alpha-strontium phosphate; GGA-PBE; polycrystalline shear modulus G 36.9 GPa; polycrystalline Young's modulus E 96.1 GPa; isotropic transverse contraction ratio 0.302; c<sub>11</sub> 133 GPa; c<sub>12</sub> 60.7 GPa; c<sub>13</sub> 45.0 GPa
orthorhombic perovskite sodium manganese trifluoride; vdW-DF-cx; polycrystalline shear modulus G 26.1 GPa; polycrystalline Young's modulus E 68.6 GPa; isotropic transverse contraction ratio 0.312; c<sub>11</sub> 111 GPa; c<sub>12</sub> 41.5 GPa; c<sub>13</sub> 49.9 GPa
wurtzite beryllium oxide (space group #186); r²SCAN0; polycrystalline shear modulus G 175 GPa; polycrystalline Young's modulus E 421 GPa; isotropic transverse contraction ratio 0.204; c<sub>11</sub> 485 GPa; c<sub>12</sub> 133 GPa; c<sub>13</sub> 93.5 GPa [measured: shear modulus = 145 GPa (ceramic, Thermalox grade, sample density 2.84 g/cm3), Young's modulus = 310 GPa (ceramic), Poisson's ratio = 0.25 (ceramic), C11 = 460.6 GPa (wurtzite, single crystal, 298 K, adiabatic), C12 = 126.5 GPa (bromellite, single crystal), C13 = 88 GPa (bromellite)]
gadolinium hexaboride (space group #221); vdW-DF3-opt2; polycrystalline shear modulus G 98.3 GPa; polycrystalline Young's modulus E 248 GPa; isotropic transverse contraction ratio 0.261; c<sub>11</sub> 471 GPa; c<sub>12</sub> 23.5 GPa; c<sub>13</sub> 23.5 GPa [measured: Young's modulus = 209 GPa (polycrystal, 96.7% dense), C11 = 467 GPa (single crystal, 200 K, ultrasonic), C12 = 51 GPa (single crystal, 200 K, ultrasonic)]
theta-copper dialuminide (space group #140); BEEF-vdW; polycrystalline shear modulus G 37.5 GPa; polycrystalline Young's modulus E 99.6 GPa; isotropic transverse contraction ratio 0.329; c<sub>11</sub> 168 GPa; c<sub>12</sub> 67.7 GPa; c<sub>13</sub> 54.3 GPa [measured: shear modulus = 41.4 GPa (4.2 K, ultrasonic pulse-echo), Young's modulus = 109.9 GPa (theta phase, 4.2 K, pulse-echo-overlap ultrasound), Poisson's ratio = 0.34 (4.2 K, ultrasonic pulse-echo)]
dhcp La (space group P63/mmc); AM05; polycrystalline shear modulus G 18.2 GPa; polycrystalline Young's modulus E 44.0 GPa; isotropic transverse contraction ratio 0.210; c<sub>11</sub> 52.1 GPa; c<sub>12</sub> 17.1 GPa; c<sub>13</sub> 7.9 GPa [measured: shear modulus = 14.9 GPa (dhcp), Young's modulus = 39 GPa (polycrystal, 298 K, as-cast ingot with voids and Si impurity, tensile test), Poisson's ratio = 0.288 (derived from other measured elastic data)]
CoCO3 (space group R-3c); LAK; polycrystalline shear modulus G 55.3 GPa; polycrystalline Young's modulus E 146 GPa; isotropic transverse contraction ratio 0.317; c<sub>11</sub> 248 GPa; c<sub>12</sub> 123 GPa; c<sub>13</sub> 84.2 GPa
GdPdBi (space group #216); r²SCAN0; polycrystalline shear modulus G 45.4 GPa; polycrystalline Young's modulus E 116 GPa; isotropic transverse contraction ratio 0.282; c<sub>11</sub> 147 GPa; c<sub>12</sub> 60.1 GPa; c<sub>13</sub> 60.1 GPa [measured: Young's modulus = 102 GPa (half-Heusler, polycrystal, PEM)]
rhodium triantimonide (space group #204); MS2; polycrystalline shear modulus G 58.0 GPa; polycrystalline Young's modulus E 146 GPa; isotropic transverse contraction ratio 0.257; c<sub>11</sub> 195 GPa; c<sub>12</sub> 52.2 GPa; c<sub>13</sub> 52.2 GPa
Mn<sub>3</sub>Sn (space group #194); HSE; polycrystalline shear modulus G 36.6 GPa; polycrystalline Young's modulus E 91.9 GPa; isotropic transverse contraction ratio 0.256; c<sub>11</sub> 110 GPa; c<sub>12</sub> 33.5 GPa; c<sub>13</sub> 42.4 GPa [measured: C13 = 18.1 GPa (hexagonal kagome, antiferromagnetic, single crystal, 300 K, resonant ultrasound spectroscopy)]
γ-copper(I) iodide; rVV10; polycrystalline shear modulus G 13.7 GPa; polycrystalline Young's modulus E 37.1 GPa; isotropic transverse contraction ratio 0.352; c<sub>11</sub> 51.9 GPa; c<sub>12</sub> 36.5 GPa; c<sub>13</sub> 36.5 GPa [measured: C11 = 45.1 GPa (sphalerite), C12 = 30.7 GPa (sphalerite)]
ytterbium telluride (space group #225); r²SCAN; polycrystalline shear modulus G 31.2 GPa; polycrystalline Young's modulus E 75.0 GPa; isotropic transverse contraction ratio 0.203; c<sub>11</sub> 110 GPa; c<sub>12</sub> 7.9 GPa; c<sub>13</sub> 7.9 GPa